Simulation summary

Crystal	Theory	K_0 [GPa]	observed
FeGdO3 perovskite	PBE, under hydrostatic pressure	165	bulk modulus 182.9 GPa (orthorhombic perovskite, single crystal, high-pressure single-crystal X-ray diffraction)